At the r2SCAN level, SrLa2Au (space group P4mm) shows a volume of 35.4 Å3/atom.
According to r²SCAN shifted to the HSE06 gap, Rb3AgNp2O9 (space group P-3m1) has a theoretical energy difference ΔE (absorption onset minus band gap) of 0.55 eV, a direct absorption edge (α = 10 μm⁻¹) of 2.98 eV, an absorption coefficient at 589 nm from direct transitions of 0.00 per μm and a theoretical maximum power conversion efficiency of a 0.5 μm thick solar cell from direct absorption of 8.2 %.
At the r2SCAN level, BaCo2P2 (space group P3_221) shows a minimum cobalt–phosphorus bond distance d_min of 2.20 Å and a minimum barium–phosphorus bond distance d_min of 3.03 Å.
According to AM05, ordered Cd0.5Hg0.5Te (space group P-4m2) (at 8 GPa) (remark: without LO-TO splitting) has a maximum zone-center phonon frequency (no LO-TO splitting) of 195 cm-1.
According to r²SCAN+U, ZnFeO3 (space group P-1) has a C24 of -7.4 GPa, a C25 of -0.6 GPa, a C26 of 6.9 GPa, a C34 of 4.0 GPa, a C35 of 12.8 GPa and a C36 of 2.3 GPa.
According to HISS, MoSiGe (space group P3212) has an average electron effective mass of 0.45 mₑ.
At the HISS+SOC level, HgCd2Zn3Te6 (space group P3m1) shows a volume of 31.5 Å3/atom.
At the r²SCAN+rVV10 shifted to the HSE06 gap level, RbBiMnSe3 (space group P21/m) shows a theoretical energy difference ΔE (absorption onset minus band gap) of 0.26 eV, a direct absorption edge (α = 10 μm⁻¹) of 3.06 eV, an absorption coefficient at 589 nm from direct transitions of 0.00 per μm and a theoretical maximum power conversion efficiency of a 0.5 μm thick solar cell from direct absorption of 11.0 %.
At the LDA level, the Ni2CuIn2 (10-10) surface (space group P-3m1) (7.1 Å film) (remark: doubtful: it includes the strain energy of another functional's geometry) shows a surface energy of 1.78 J m-2.
At the r2SCAN level, Ba3IrIn3 (space group C2/m) shows an average QTAIM charge of Ba of 1.13 e, an average QTAIM charge of Ir of -1.50 e and an average QTAIM charge of In of -0.63 e.
At the r²SCAN+U level, iron cobaltite (space group Imma) shows a Fe magnetic moment of 3.98 μB.
At the DD-RSH-CAM level, Ru on Ta's site in Ta3N5 (space group Cmcm) (site 8f at 0 0.13 0.56) shows a zero-phonon energy for electron capture at a centre of charge 0 of 1.20 eV, a relaxation energy for electron capture in charge state 0 of 0.45 eV, an average phonon energy ⟨ħω⟩ for electron trapping at a defect of charge 0 of 69 meV, a lower bound on the HR factor for electron capture at charge 0 of 6.5, a classical barrier for nonradiative electron capture in the 0 charge state of 0.31 eV and an emission peak energy for radiative electron capture in charge state 0 of 0.75 eV.
At the r²SCAN+rVV10 level, TeS7 (space group P2_12_12_1) shows a density of 2.62 g/cm^3, an energy relative to competing phases of 34 meV/atom and an E_coh of 2.97 eV/atom.
According to r2SCAN, LaPdCuAu (space group R3m) has a magnitude of e²qQ/h at the Pd site of 135 MHz, a highest pure quadrupole resonance frequency of palladium of 40.4 MHz, an EFG V_zz (Cu) of 4.30 ×10²¹ V/m², a (V_xx − V_yy)/V_zz at the Cu site of 0.00, a magnitude of e²qQ/h at the Cu site of 22.8 MHz and a highest pure quadrupole resonance frequency of copper of 11.4 MHz.
According to r2SCAN, low-temperature lithium arsenate has a largest linear electro-optic coefficient of 0.93 pm/V, a largest product of the cubed refractive index and the Pockels coefficient of 4.14 pm/V and a maximum electro-optic figure of merit n³r/ε (ε along the field) of 0.70 pm/V.
At the PBEsol+DMFT level, TaRhCoZn (space group F-43m) (+3.6% biaxial strain in the (110) plane) shows a largest local d moment surviving at long times in the paramagnet of 0.414 μB, a maximum instantaneous local moment of a d shell of 1.460 μB and a quasiparticle mass enhancement 1/Z of 1.454.
At the r2SCAN level, Y2Zr3Zn2 (space group R3m) shows a mean Bader atomic volume of yttrium of 17.8 Å3, a mean Bader atomic volume of zirconium of 24.4 Å3 and a mean Bader atomic volume of zinc of 25.6 Å3.
According to r2SCAN, CrNi8Ir2 (space group C2/m) has a N_3d(E_F) of Cr in states/(eV·Cr atom) of 0.87, a N_3d(E_F) of Ni in states/(eV·Ni atom) of 1.10 and a N_5d(E_F) of Ir in states/(eV·Ir atom) of 0.81.
At the r2SCAN level, SrMg2Sn (space group P4/nmm) shows an ω_p of 3.18 eV, a Fermi velocity v_F (rms) of 7.26 ×10⁵ m/s, a λ × ρ_0 of 38.0 ×10⁻¹⁶ Ω m², an ω_p,min of 0.86 eV, a maximum plasma energy ħω_p of 3.85 eV and a product of resistivity and electron mean free path along the most favourable axis of 26.0 ×10⁻¹⁶ Ω m².
According to HSE06, RaSrAs6 (space group Cm) has a theoretical minimum direct band gap of 0.08 eV, a theoretical E_gap with SO coupling of 0.07 eV and a theoretical minimum vertical band gap in the presence of SOC of 0.07 eV.
At the r²SCAN+rVV10 level, an Au-for-Mn substitution in CdMnBr4 (space group R-3m) (1 in 4) shows a total spin magnetic moment of the cell of 16 μB and a highest spin magnetic moment among all atomic sites of 4.524 μB.
At the r2SCAN level, β-MgMoO4 (space group C2/m) shows a static ε_r of 7.1. When it is measured, the static permittivity is 7.07 (ceramic, microwave frequency).
According to r2SCAN, CmSi3N5 (space group P2_12_12_1) has a minimum silicon–nitrogen bond distance d_min of 1.67 Å and a closest curium–nitrogen separation of 2.37 Å.
At the r²SCAN+rVV10 level, C16H10N4O4PbS2 (space group P2/c) shows an EFG V_zz (Pb) of -33.2 ×10²¹ V/m², a (V_xx − V_yy)/V_zz at the Pb site of 0.75, an EFG V_zz (S) of -18.3 ×10²¹ V/m², a (V_xx − V_yy)/V_zz at the S site of 0.92, a magnitude of e²qQ/h at the S site of 30.7 MHz and a highest pure quadrupole resonance frequency of sulfur of 17.4 MHz.
According to r2SCAN, yttrium oxytungstate (space group P4_2/mnm) has a bulk modulus B of 176 GPa.
At the r²SCAN+U level, rhombohedral double perovskite Sr2CrOsO6 shows a 298 K rms displacement ⟨u_c²⟩^(1/2) of oxygen atoms of 0.092 Å and a 298 K rms displacement ⟨u_⊥c²⟩^(1/2) of oxygen atoms of 0.086 Å.
At the r2SCAN level, Bi5Ru2O12 (space group C2/m) shows a Pugh's ductility index (B/G) of 2.67, a longitudinal sound velocity of 4.51 km s⁻¹, a speed of sound (transverse waves) of 2.25 km s⁻¹, an average sound velocity of 2.53 km s⁻¹, a Debye temperature T_D of 309 K and a minimum phonon thermal conductivity of 0.85 W/mK.
According to r2SCAN, Li2Pd2Cd2InSn (space group P-4m2) has an interband imaginary permittivity ε″ at 3 eV of 12 and an interband imaginary permittivity ε″ at 5 eV of 4.9.
According to r²SCAN+rVV10, Ge3As2Te6 (space group R3m) has an interband imaginary permittivity ε″ at 0.5 eV of 43, an interband imaginary permittivity ε″ at 0.75 eV of 42, an interband imaginary permittivity ε″ at 1 eV of 50, an interband imaginary permittivity ε″ at 1.25 eV of 62, an interband imaginary permittivity ε″ at 1.5 eV of 68 and an interband imaginary permittivity ε″ at 2 eV of 46.
According to r2SCAN, lead chromate (space group Pnma) (remark: has imaginary modes; without LO-TO splitting) has a maximum zone-center phonon frequency (no LO-TO splitting) of 980 cm-1. Experiment gives PbCrO4 (P21/c) a highest zone-centre phonon of 879 cm⁻¹ (295 K, Raman scattering).
According to r2SCAN, FePt4 (space group R-3m) has a volume of 14.8 Å3/atom.
At the r2SCAN level, ordered Mg0.75Cd0.25O (space group Cmmm) (at 300 K) shows an a-axis lattice thermal conductivity of a single 100 nm grain of 5.4 W/mK, a κ_L along b in a single 100 nm grain of 4.9 W/mK and a c-axis κ_ph within one 100 nm crystallite of 8.0 W/mK.